First-principles data

LaBi2O4Cl [P4/mmm], -0.5% biaxial strain in the (001) plane
functional: HSE06
computed energy band gap: 2.2 eV
lab value: unstrained LaBi2O4Cl (P21/c): band gap = 2.79 eV (powder, optical absorption edge)

KNaOsBr₆ (potassium sodium osmium bromide) [P3̄1c]
functional: r2SCAN+rVV10
computed energy band gap: 0.4 eV

SmPdSb (samarium palladium antimonide) [P6₃/mmc]
functional: HSE06
remark: 4f levels left out
computed energy band gap: 0.0 eV

CsNaOsCl₆ (cesium sodium osmium chloride) [C2]
functional: HSE06
computed energy band gap: 1.7 eV

Ag2RhF6 [P21/c]
functional: HSE06
computed energy band gap: 0.7 eV

O₄Rb₂Te [C2/m]
functional: r²SCAN
computed energy band gap: 3.4 eV

La₄Al₂O₉ (lanthanum aluminum oxide) [P2₁/c]
functional: HSE06
computed energy band gap: 5.8 eV

intermetallic DyThNi₄ [Pmmm]
functional: r²SCAN
remark: 4f levels left out
computed energy band gap: 0.0 eV

Cs₂AuF₆ (cesium gold fluoride) [C2/m]
functional: HSE06
computed energy band gap: 2.6 eV

Al₄As₄GaP [Imm2], (010)-oriented surface, film thickness 10.0 Å
functional: r2SCAN+D3(BJ)
computed energy band gap: 1.2 eV

rhombohedral BiFeO₃, (101̄0) plane strained biaxially by -2%
functional: DSH
computed energy band gap: 4.2 eV

SrPaBr6 [C2/c]
functional: HSE06
computed energy band gap: 3.3 eV

SSeSn [P6₃mc]
functional: r2SCAN+rVV10
computed energy band gap: 1.0 eV
lab value: SSeSn (alloy, P-3m1): band gap = 1.59 eV (nanostructure, diffuse reflectance)

AuIn₅Te₈ (gold indium telluride) [P4̄2m]
functional: HSE06
computed energy band gap: 0.9 eV
lab value: AuIn5Te8 (alloy, P-42c): band gap = 0.77 eV (UV-vis absorption)

CoN (cobalt nitride) [F4̄3m], at 12 GPa
functional: PBEsol+DMFT
computed energy band gap: 0.0 eV

Cs₂Sc₂Se₃Te [P3m1]
functional: r2SCAN+rVV10
computed energy band gap: 0.9 eV